| crystal | space group | measured | theory | remark | result |
|---|---|---|---|---|---|
| CdSb-type zinc monoantimonide | - | refractive index = 4.51 (single crystal, along a, polarised mid-infrared interference fringes), refractive index = 4.3 (single crystal, along c, polarised mid-infrared interference fringes) | r2SCAN+rVV10 shifted to the HSE06 gap | - | refractive index n along [100] at λ = 589 nm 6.69; refractive index along the b axis at 589 nm 4.55; refractive index along the c axis at 589 nm 4.46 |
| antifluorite dipotassium monoxide | #225 | density = 2.32 g/cm³ (CaF2 type), cohesive energy = 185 kcal/mol (298 K) | r2SCAN+rVV10 | - | ρ 2.48 g/cm³; energy relative to competing phases -214 meV atom⁻¹; cohesive energy per atom 2.78 eV/atom |
| Cs2HgSiTe4 | #121 | - | r2SCAN+rVV10 | - | shear modulus μ 9.4 GPa; elastic modulus (E) 24.4 GPa; Poisson coefficient 0.29; ρ 5.56 g/cm³; modulus of hydrostatic compression 19.3 GPa; A^U 1.0 |
| Cr2RhPt | #65 | - | r²SCAN | not the ground state; doubtful | DOS near E_F (about ±0.2 eV) 1.090 states/eV per atom; average Fermi velocity 3.108 10⁵ m/s; shear modulus (VRH average) 167.3 GPa; Hill Young's modulus E_H 421.2 GPa; ν_VRH 0.259; polycrystalline longitudinal elastic wave velocity v_l 6.316 km/s |